Comparing methods with experiment: bulk modulus

### CsClO4 (Pnma)
| source | value | notes |
|---|---|---|
| DFT (r2SCAN) | 15 GPa | calculated |
| lab | 15 GPa | - |

### tetragonal CsPb2Cl5
| source | value | notes |
|---|---|---|
| r2SCAN+rVV10 | 20.7 GPa | calculated |
| lab | 13.1 GPa | tetragonal layered, single crystal, 300 K, high-pressure single-crystal X-ray diffraction |

### calcium ferrite-type MgAl2O4
| source | value | notes |
|---|---|---|
| DFT (r2SCAN) | 216 GPa | calculated |
| lab | 213 GPa | calcium ferrite type, pressure derivative fixed to 4 |

### Fe3P (I-4)
| source | value | notes |
|---|---|---|
| DFT (r2SCAN) | 178 GPa | calculated |
| DFT-PBEsol | 210 GPa | calculated |
| r2SCAN+rVV10 | 180 GPa | calculated |
| PBEsol, Reuss's bound at 300 K, on the crystal relaxed again in that | 199 GPa | calculated |
| DFT-PBE | 184 GPa | calculated |
| lab | 162.1 GPa | single crystal, 300 K, single-crystal XRD in a diamond anvil cell with neon |

### orthorhombic La2CuO4
| source | value | notes |
|---|---|---|
| r2SCAN+U | 134 GPa | calculated |
| r2SCAN+U+rVV10 | 141 GPa | calculated |
| DFT (r2SCAN) | 135 GPa | calculated |
| r2SCAN+rVV10 | 141 GPa | calculated |
| lab | 112.5 GPa | orthorhombic, single crystal, 297 K, from single-crystal elastic constants, resonant ultrasound |
| lab | 113 GPa | single crystal, 297 K, from the measured stiffnesses, resonant ultrasound |

### Sm3Ga5O12 (Ia-3d)
| source | value | notes |
|---|---|---|
| DFT (r2SCAN) | 174 GPa | calculated |
| lab | 169.27 GPa | garnet, cubic, 293 K, adiabatic, from single-crystal elastic constants, ultrasonic pulse |

### CaZnSi2O6 (C2/c)
| source | value | notes |
|---|---|---|
| DFT (r2SCAN) | 91.1 GPa | calculated |
| lab | 109.6 GPa | single crystal, high-pressure single-crystal X-ray diffraction |

### ZrCo2 (Fd-3m)
| source | value | notes |
|---|---|---|
| SevenNet-0 (machine-learned potential) | 166.8 GPa | calculated |
| DFT (r2SCAN) | 202.7 GPa | calculated |
| DFT-PBEsol | 208.3 GPa | calculated |
| EAM (force field) | 162.4 GPa | calculated |
| lab | 153 GPa | - |